tetragonal PbTiO3 in P4mm, -1% biaxial strain in the (001) plane by SevenNet-l3i5+D3(BJ) (machine-learned potential) -> volume 13 Å³/atom; vs experiment: unstrained PbTiO3 (P4mm): volume = 12.63 Å³/atom (diffraction)
tetragonal Na₃SbS₄ in P4̄2₁c, #114 by DFT (PBE) -> density 2.75 g/cm³, energy above competing phases 4 meV/atom, cohesive energy 3.05 eV/atom
SrAu₂ThO₄ in C2/m, #12 by HSE06 hybrid DFT -> calculated least direct gap 4.04 eV, density 8.41 g/cm³, energy above competing phases 78 meV/atom
YGaN₂ in P3m1, #156 by DFT-LDA (remark: doubtful) -> static permittivity 14
gamma-TiAl in P4/mmm, -2.4% biaxial strain in the (100) plane by DFT (PBEsol) -> lowest optical phonon at the zone centre (negative if imaginary) 285.7 cm⁻¹
HoMgIn in P6̄2m, #189 by r2SCAN meta-GGA -> density 6.76 g/cm³, energy above competing phases -98 meV/atom, states at Fermi level 0.13 per eV per atom
antifluorite Li₂S by DFT-LDA -> longitudinal speed of sound in a polycrystal 7.317 km/s, transverse speed of sound in a polycrystal 4.535 km/s, elastic Debye temperature 612.0 K
SrZrN2 in R-3m by r2SCAN+rVV10 -> lowest optical vibration at Γ 95 cm⁻¹, highest vibration at Γ, with the longitudinal shift 603 cm⁻¹, mean frequency of the polar vibrations 114 cm⁻¹
Cu2In3Si6As9 in P1 by HSE06 hybrid DFT -> net moment 0.0 μB/atom
AcNpO₄ in P2₁/c, #14 by DFT (PBEsol) -> density 9.54 g/cm³
CaRhH₃ in Pm3̄m, #221 by PBEsol with the coupling to phonons -> Sommerfeld coefficient γ 2.36 mJ/(mol K²)
Sr₄Mn₄O₁₁ in Amm2, #38 by DFT (PBEsol) -> density 5.46 g/cm³
CaNi₂RuB₂ in P6/mmm, #191 by r2SCAN meta-GGA -> volume 12 Å³/atom
ScTiSiP in Cmcm, #63 by r2SCAN meta-GGA -> shear modulus 75 GPa, Young's modulus 186 GPa
MoSTe in P6₃mc, #186, nanosheet, 3 layers by PET-OMat-S+D3(BJ) (machine-learned potential) -> cleavage energy 0.7 J/m2
Ag2ZrSe3 in C2/m by HSE06 hybrid DFT -> calculated least direct gap 1.04 eV
TiSnO3 in R-3 by a calculation of effective masses (r2SCAN on HSE06's structure, without spin-orbit coupling) -> mean hole mass in r2SCAN 0.59 mₑ, density-of-states mass of the electrons 5.99 mₑ, electron mass in the lightest direction 1.72 mₑ, electron mass in the heaviest direction 1.83 mₑ, electrons' distance to the next band at their edge 0.32 eV, density-of-states mass of the holes 0.59 mₑ
PON in Pna2₁, #33 by HSE06 hybrid DFT -> calculated band gap 6.7 eV
BaRhSi₃ in I4mm, #107 by PET-OMat, quasi-harmonic to first order, on a structure that the potential relaxed and DFT didn't -> mean linear thermal expansion at 300 K by a learned potential 9.7 10⁻⁶/K, mean linear thermal expansion from 300 to 1000 K by a learned potential 10.4 10⁻⁶/K, mean Grüneisen parameter at 300 K by a learned potential 1.35, thermal pressure coefficient at 300 K by a learned potential 2.64 MPa/K, thermal expansion along a at 300 K by a learned potential 14.1 10⁻⁶/K, thermal expansion along b at 300 K by a learned potential 14.1 10⁻⁶/K
Ge3Si7 in Cm, Al substituting for Si (site 6 of 7), 1 in 21 by AM05 (remark: doubtful: it includes the strain energy of another functional's geometry) -> substitution energy 0.9 eV
Mn₂NbVO₇ in Cm, #8 by r2SCAN+rVV10 -> net moment 0.9 μB/atom
Au₄P₂S₆ in P1̄, #2 by rev-vdW-DF2 -> energy of formation -0.1 eV/atom
half-Heusler TiIrSb in F4̄3m, #216 by evGW0 from r2SCAN -> least direct gap by evGW0 2.25 eV; vs experiment: smallest direct gap = 2.4 eV (powder, diffuse reflectance)
LaBiTe₃ in C2/m, #12 by r2SCAN+rVV10 -> static permittivity 27